barium tellurite (space group P2₁/c)
functional: r2SCAN+rVV10 shifted to the HSE06 gap
refractive index extrapolated to infinite wavelength: 1.97
high-frequency relative permittivity: 3.87
refractive index n (λ = 589 nm): 2.01
static electronic birefringence: 0.078
birefringence value (Δn) at λ = 589 nm: 0.088
Abbe number (νd): 30

vacancy-ordered double perovskite cesium hexachloroplatinate
functional: r2SCAN+rVV10 shifted to the HSE06 gap
refractive index extrapolated to infinite wavelength: 1.89
high-frequency relative permittivity: 3.58
refractive index n (λ = 589 nm): 1.95
Abbe number (νd): 19
threshold energy for direct absorption of 1 per micrometer: 3.73 eV
calculated absorption onset relative to the band gap: 0.42 eV
experiment: refractive index = 1.757 (cubic I1_1, at 589 nm)

SrTe₂ (space group Pnma)
functional: r2SCAN+rVV10 shifted to the HSE06 gap
refractive index extrapolated to infinite wavelength: 4.11
high-frequency relative permittivity: 16.9
refractive index n (λ = 589 nm): 4.21
static electronic birefringence: 1.667
birefringence value (Δn) at λ = 589 nm: 1.534
threshold energy for direct absorption of 1 per micrometer: 1.09 eV

Na₂SrCaCl₆ (space group R3)
functional: r2SCAN+rVV10 shifted to the HSE06 gap
refractive index extrapolated to infinite wavelength: 1.62
high-frequency relative permittivity: 2.63
refractive index n (λ = 589 nm): 1.64
static electronic birefringence: 0.006
birefringence value (Δn) at λ = 589 nm: 0.007
Abbe number (νd): 47

PrCo(CN)₆ (space group P6₃/mmc)
functional: r2SCAN shifted to the HSE06 gap
refractive index extrapolated to infinite wavelength: 1.54
high-frequency relative permittivity: 2.38
refractive index n (λ = 589 nm): 1.56
static electronic birefringence: 0.019
birefringence value (Δn) at λ = 589 nm: 0.021
Abbe number (νd): 37

Y₃Ga₅HfO₁₄ (space group P321)
functional: r2SCAN shifted to the HSE06 gap
refractive index extrapolated to infinite wavelength: 1.88
high-frequency relative permittivity: 3.55
refractive index n (λ = 589 nm): 1.91
static electronic birefringence: 0.048
birefringence value (Δn) at λ = 589 nm: 0.051
Abbe number (νd): 47

CsK₂Br₃ (space group P3̄m1)
functional: r2SCAN+rVV10 shifted to the HSE06 gap
refractive index extrapolated to infinite wavelength: 1.62
high-frequency relative permittivity: 2.63
refractive index n (λ = 589 nm): 1.65
static electronic birefringence: 0.004
birefringence value (Δn) at λ = 589 nm: 0.005
Abbe number (νd): 38

AlAsS₃ (space group C2/m)
functional: r2SCAN+rVV10 shifted to the HSE06 gap
refractive index extrapolated to infinite wavelength: 2.39
high-frequency relative permittivity: 5.70
refractive index n (λ = 589 nm): 2.53
static electronic birefringence: 0.295
birefringence value (Δn) at λ = 589 nm: 0.327
threshold energy for direct absorption of 1 per micrometer: 2.65 eV

Ac3Al2CrO9 (space group P-3m1)
functional: r2SCAN+U shifted to the HSE06 gap
refractive index extrapolated to infinite wavelength: 2.01
high-frequency relative permittivity: 4.05
refractive index n (λ = 589 nm): 2.04
static electronic birefringence: 0.001
birefringence value (Δn) at λ = 589 nm: 0.001
Abbe number (νd): 55

RbKNaBi (space group P6₃mc)
functional: r2SCAN+rVV10 shifted to the HSE06 gap
refractive index extrapolated to infinite wavelength: 2.84
high-frequency relative permittivity: 8.05
refractive index n (λ = 589 nm): 3.44
static electronic birefringence: 0.182
birefringence value (Δn) at λ = 589 nm: 0.166
threshold energy for direct absorption of 1 per micrometer: 0.61 eV

TlGeIO₆ (space group P312)
functional: r2SCAN shifted to the HSE06 gap
refractive index extrapolated to infinite wavelength: 1.91
high-frequency relative permittivity: 3.64
refractive index n (λ = 589 nm): 1.96
static electronic birefringence: 0.004
birefringence value (Δn) at λ = 589 nm: 0.022
Abbe number (νd): 22

PbOsF₆ (space group P1̄)
functional: r2SCAN shifted to the HSE06 gap
refractive index extrapolated to infinite wavelength: 1.71
high-frequency relative permittivity: 2.92
refractive index n (λ = 589 nm): 1.76
static electronic birefringence: 0.071
birefringence value (Δn) at λ = 589 nm: 0.112
threshold energy for direct absorption of 1 per micrometer: 2.37 eV

NiIn(BO3)2 (space group P-1)
functional: r2SCAN+U shifted to the HSE06 gap
refractive index extrapolated to infinite wavelength: 2.22
high-frequency relative permittivity: 4.91
refractive index n (λ = 589 nm): 2.67
static electronic birefringence: 0.611
birefringence value (Δn) at λ = 589 nm: 1.041
threshold energy for direct absorption of 1 per micrometer: 2.13 eV

K₆PaO₆ (space group R3̄)
functional: r2SCAN shifted to the HSE06 gap
refractive index extrapolated to infinite wavelength: 2.00
high-frequency relative permittivity: 4.02
refractive index n (λ = 589 nm): 2.29
static electronic birefringence: 0.014
birefringence value (Δn) at λ = 589 nm: 1.102
threshold energy for direct absorption of 1 per micrometer: 0.80 eV

Bi₃Se₂S₂Cl (space group C2/m)
functional: r2SCAN shifted to the HSE06 gap + spin-orbit coupling
refractive index extrapolated to infinite wavelength: 4.04
high-frequency relative permittivity: 16.3
refractive index n (λ = 589 nm): 4.63
static electronic birefringence: 0.360
birefringence value (Δn) at λ = 589 nm: 1.257
threshold energy for direct absorption of 1 per micrometer: 0.73 eV

Ba₃Y₂MoO₉ (space group Immm)
functional: r2SCAN shifted to the HSE06 gap
refractive index extrapolated to infinite wavelength: 2.10
high-frequency relative permittivity: 4.41
refractive index n (λ = 589 nm): 2.18
static electronic birefringence: 0.001
birefringence value (Δn) at λ = 589 nm: 0.004
Abbe number (νd): 18

wurtzstannite copper zinc germanium sulfide
functional: r2SCAN shifted to the HSE06 gap
refractive index extrapolated to infinite wavelength: 2.63
high-frequency relative permittivity: 6.93
refractive index n (λ = 589 nm): 2.93
static electronic birefringence: 0.112
birefringence value (Δn) at λ = 589 nm: 0.270
threshold energy for direct absorption of 1 per micrometer: 1.92 eV
experiment: Cu2ZnGeS4 (I-4): refractive index = 2.65 (at 886 nm, variable-angle spectroscopic ellipsometry); Cu2ZnGeS4 (phase not stated): electronic permittivity = 6.3 (Sellmeier extrapolation to infinite wavelength, spectroscopic ellipsometry)

chalcopyrite zinc silicon arsenide
functional: r2SCAN shifted to the HSE06 gap
refractive index extrapolated to infinite wavelength: 3.22
high-frequency relative permittivity: 10.4
refractive index n (λ = 589 nm): 3.77
static electronic birefringence: 0.021
birefringence value (Δn) at λ = 589 nm: 0.069
threshold energy for direct absorption of 1 per micrometer: 2.16 eV
experiment: refractive index = 3.19 (chalcopyrite, at 10600 nm), electronic permittivity = 10.475 (along c)

CaHfV₂O₈ (space group I4̄m2)
functional: r2SCAN shifted to the HSE06 gap
refractive index extrapolated to infinite wavelength: 2.10
high-frequency relative permittivity: 4.42
refractive index n (λ = 589 nm): 2.16
static electronic birefringence: 0.181
birefringence value (Δn) at λ = 589 nm: 0.196
Abbe number (νd): 25

Tl₃PrPm₂Te₆ (space group C2/m)
functional: r2SCAN+rVV10 shifted to the HSE06 gap
refractive index extrapolated to infinite wavelength: 3.00
high-frequency relative permittivity: 8.98
refractive index n (λ = 589 nm): 3.54
static electronic birefringence: 0.018
birefringence value (Δn) at λ = 589 nm: 0.013
threshold energy for direct absorption of 1 per micrometer: 2.21 eV

LiBa₃US₆ (space group R3̄c)
functional: r2SCAN+rVV10 shifted to the HSE06 gap
refractive index extrapolated to infinite wavelength: 2.25
high-frequency relative permittivity: 5.07
refractive index n (λ = 589 nm): 2.37
static electronic birefringence: 0.011
birefringence value (Δn) at λ = 589 nm: 0.009
threshold energy for direct absorption of 1 per micrometer: 3.18 eV

MnPdRuO₆ (space group C2/c)
functional: r2SCAN+U shifted to the HSE06 gap
refractive index extrapolated to infinite wavelength: 3.18
high-frequency relative permittivity: 10.1
refractive index n (λ = 589 nm): 3.77
static electronic birefringence: 0.204
birefringence value (Δn) at λ = 589 nm: 0.420
threshold energy for direct absorption of 1 per micrometer: 1.68 eV

C₂₈H₃₂N₆ (space group P1̄)
functional: r2SCAN+rVV10 shifted to the HSE06 gap
refractive index extrapolated to infinite wavelength: 1.71
high-frequency relative permittivity: 2.92
refractive index n (λ = 589 nm): 1.74
static electronic birefringence: 0.139
birefringence value (Δn) at λ = 589 nm: 0.153
Abbe number (νd): 31

BaLa₂F₈ (space group P4/mmm)
functional: r2SCAN shifted to the HSE06 gap
refractive index extrapolated to infinite wavelength: 1.48
high-frequency relative permittivity: 2.19
refractive index n (λ = 589 nm): 1.49
static electronic birefringence: 0.003
birefringence value (Δn) at λ = 589 nm: 0.003
Abbe number (νd): 89